Computed values

compound & space group & system & theory & remark & static permittivity & experiment \\
\hline
SrN₆ & Fddd & - & DFT (r2SCAN) & - & 6.1 & static permittivity = 8.3 \\
cubic BN & - & -1.2% [110] uniaxial strain & DFT (r2SCAN) & - & 6.9 & unstrained BN (cubic, F-43m): static permittivity = 7.1 (300 K, IR reflectivity) \\
ZrO2 & Pca21 & +1.6% uniaxial strain along [001] & DFT (PBE) & - & 29.9 & ZrO2 (phase not stated): static permittivity = 25 (gate dielectric) \\
LaMg₂Te₃F & P6̄m2 & +0.8% (0001) biaxial strain & DFT (PBEsol) & - & 20.1 & - \\
LiReO4 & I41/a & - & DFT (r2SCAN) & - & 11.7 & - \\
2H-WSe₂ & P6₃/mmc & -1.6% (0001) biaxial strain & PBE+D3(BJ) & - & 13.3 & unstrained WSe2 (P63/mmc): static permittivity = 16 (in the basal plane) \\
Li2Sr2SbP & P-6m2 & - & r2SCAN+rVV10 & - & 20.5 & - \\
ordered Na₀.₅Li₀.₅Ta₀.₅Nb₀.₅S₃ & R3 & - & DFT (PBE) & doubtful & 50.9 & - \\
AlSrSiH & P3m1 & - & DFT (r2SCAN) & - & 17.3 & - \\
ordered Mg₀.₅Zn₀.₅O & P3m1 & external pressure of 15 GPa & DFT (PBE) & - & 6.7 & - \\
ordered Mg₀.₅Cd₀.₂₅Zn₀.₂₅O & Pm & +2% (001) biaxial strain & DFT (PBEsol) & doubtful & 8.3 & - \\
LuSiGeNbO₈ & I4̄m2 & external pressure of 2 GPa & DFT (PBE) & - & 16.7 & - \\
Hg2WTe2O8 & P-1 & - & DFT (r2SCAN) & - & 13.3 & - \\
LiSc(CN2)2 & C2/m & - & DFT (r2SCAN) & - & 13.0 & - \\
half-Heusler HfPtGe & F-43m & - & DFT (PBEsol) & doubtful & 20.3 & - \\
alpha-quartz GeO₂ & - & - & DFT (PBEsol) & - & 6.4 & GeO2 (P42/mnm): static permittivity = 14.5 (single crystal, in the basal plane, infrared reflectance) \\